Calculated properties

RbCaIrH6 in F-43m by r2SCAN shifted to the HSE06 gap with spin–orbit coupling → long-wavelength refractive index 1.90, electronic contribution to the dielectric constant 3.60, 589 nm refractive index 1.94, reciprocal dispersive power 29, direct absorption edge (α = 1 μm⁻¹) 4.60 eV, computed blueshift of the absorption onset from the bandgap 0.49 eV
AgF in P21/m by DFT (r2SCAN) → Vzz(Ag) -3.32 ×10²¹ V/m², asymmetry parameter of the electric field gradient at Ag 0.06, Vzz(F) 3.01 ×10²¹ V/m², asymmetry parameter of the electric field gradient at F 0.08
MgCd2ZnSO3 in Pm, ε_[010] = -0.8%, uniaxial by hybrid DFT (HSE06) → softest optical mode frequency at q = 0 (negative if unstable) 65.34 cm⁻¹
Ba3YIrO6 in R-3c, 300 K by DFT (r2SCAN) → cubic anharmonic force as a percentage of the harmonic force at classical thermal displacements 16, Γ_4ph as a percentage of Γ_total for heat-carrying phonons 4, percentage of lattice thermal conductivity from wave-like tunnelling 5
Pnma NiGe(001) on I4/mmm Ba2HfS4(001) by r2SCAN+rVV10 (remark: this method failed a lab check: work of separation) → work per unit area to separate the interface into two free surfaces 0.72 J/m^2
Fe2B2O5 in P-1 by hybrid DFT (HSE06) → computed energy band gap 3.5 eV [lab value: band gap 3.6 eV (absorption edge from diffuse reflectance)]
La3In5 in Cmcm by DFT (r2SCAN) → DOS near EF (about ±0.4 eV) 0.699 states/eV per atom
K3Sc3HfSe8 in R-3m by r2SCAN+rVV10 → energy above the ground-state hull 1 meV atom⁻¹, cohesive energy of the solid 4.75 eV atom⁻¹, ρ_calc 4.36 g/cc, formation energy E_f calculated with spin–orbit coupling (SOC) -1.830 eV atom⁻¹
BiMoO4 in Pnc2 by r2SCAN+U (remark: without LO-TO splitting) → ω_max(Γ) 768 cm⁻¹
CrON in C2/m by DFT (r2SCAN) → rms displacement of N along the a axis at 298 K 0.051 Å, N rms displacement from equilibrium along b, ⟨u_b²⟩^(1/2), at 298 K 0.059 Å, rms displacement of N along c at 298 K 0.056 Å
Ti2Rh5Ir in Pbam by DFT (r2SCAN) → absorption cross section per particle volume (C_abs/V) for a small sphere immersed in water, 400 to 700 nm 6.3 μm²/μm³, absorption cross section per particle volume (C_abs/V) for a small sphere immersed in water, 700 to 1350 nm 3.1 μm²/μm³
Sc6ZnBi2 in P-62m by DFT (r2SCAN) → computed energy band gap 0.0 eV
Zr2Ni6Zn in P-3m1 by DFT (r2SCAN) → ωp 3.59 eV, root-mean-square Fermi velocity 3.42 ×10⁵ m/s, interconnect figure of merit ρλ 13.9 ×10⁻¹⁶ Ω m², minimum plasma energy ħω_p 2.94 eV, plasma frequency along the direction where it is highest 4.62 eV, product of resistivity and electron mean free path along the most favourable axis 8.98 ×10⁻¹⁶ Ω m²
AgZn3 in Cmcm by DFT (r2SCAN) → lightness (L*) 86, CIE 1976 a* coordinate -2, colour coordinate b* -6, C* 6
Sc6Mg3O in R-3m by DFT (r2SCAN) → ΔHf -0.6 eV atom⁻¹
Y8GaSn2 in C2/m by DFT (r2SCAN) → net spin moment with SOC 0.59 μB per formula unit
CaTiN2 in Pmmn by r2SCAN shifted to the HSE06 gap → real part of the refractive index for E ∥ a at 589 nm 2.92, nb(589 nm) 2.99, c-axis refractive index at 589 nm 2.85
Sc5Ni3 in P63/mcm by DFT (r2SCAN) → ⟨ε2^inter⟩ (800–2500 nm) 46
CaSbF5 in Cc by DFT (r2SCAN) → static εr 7
TlBH4 in F-43m by r2SCAN0 (remark: without LO-TO splitting) → ω_max(Γ) 2353 cm⁻¹
C18H28CoN14O2S2 in P-1 by r2SCAN+rVV10 → electron density-of-states effective mass 7.9 m0, Nc at room temperature 5.6e+20 per cm³, separation between the lowest conduction band and the next one of the same spin 1.54 eV, spin splitting between the conduction band edges 1.54 eV, effective mass of holes 18 m0, hole density-of-states effective mass 7.4 m0
InCrO4 in Cmcm by r2SCAN+U → energy above the ground-state hull 73 meV atom⁻¹, ρ_calc 4.86 g/cc
ZnFe3(P2O7)2 in P21/c by r2SCAN+U → elastic constant C44 59.0 GPa, elastic constant C55 29.1 GPa, elastic constant C66 46.9 GPa, elastic constant C15 6.1 GPa, elastic constant C25 -16.8 GPa, elastic constant C35 -5.5 GPa
I4/mmm In(110) on P4/nmm HfSiS(001), fit 2 by r2SCAN+rVV10 → work per unit area to separate the interface into two free surfaces 0.448 J/m^2, shortest film–substrate distance 2.95 Å, contact potential Vc -0.698 eV
MgNb2B2 in P4/mbm by DFT (r2SCAN) → ΔHf -0.4 eV atom⁻¹
LaRhC2 in P41 by r2SCAN with spin–orbit coupling (remark: The undoped crystal's own electrons and holes change the coefficient by 10 μV/K or more up to 10²⁰ per cm³ at 300 K, up to 10²⁰ at 600 K and up to 10²¹ at 900 K, and the second set's often at heavier doping and lower temperature too. Those values hang on the gap, and on giving electrons and holes the same relaxation time. r2SCAN can close a real gap. HSE06 gives these bands a gap of 0.19 eV) → equilibrium electron-hole pair density of the undoped crystal at room temperature 5.3e+19 per cm³, equilibrium electron-hole pair density of the undoped crystal at 600 K 1.6e+20 per cm³, equilibrium electron-hole pair density of the undoped crystal at 900 K 3.1e+20 per cm³
Sc3Rh4Sb in R-3m by DFT (r2SCAN) → density of states at the Fermi energy including spin-orbit interaction 0.66 per eV per atom
Pt2CuZn6 in C2/m by DFT (r2SCAN) → G 46.5 GPa, tensile modulus 126 GPa, Poisson's coefficient ν 0.36, ρ_calc 11.4 g/cc, bulk modulus 146 GPa, universal elastic anisotropy index 2.0
VIrGe in F-43m by DFT (r2SCAN) → largest linear electro-optic coefficient 1.55 pm/V, maximum n³r 198 pm/V, largest n³r divided by the dielectric constant along the field 5.10 pm/V, refractive index n 5.038
Cs3KRb2Au3F3 in Cm by DFT (PBEsol) → computed energy band gap 1.1 eV
Ba3Ru4Ga4 in I-43m by DFT (r2SCAN) → average QTAIM atomic volume of Ba 26.1 Å^3, average QTAIM atomic volume of Ru 21.3 Å^3, average QTAIM atomic volume of Ga 21.1 Å^3
Ti6O in P-31c, dilute Co impurity by DFT (r2SCAN) (remark: it replaces Ti; with a chemical potential of -0.03 eV for the replaced atom) → enthalpy of solution from the pure element 1.13 eV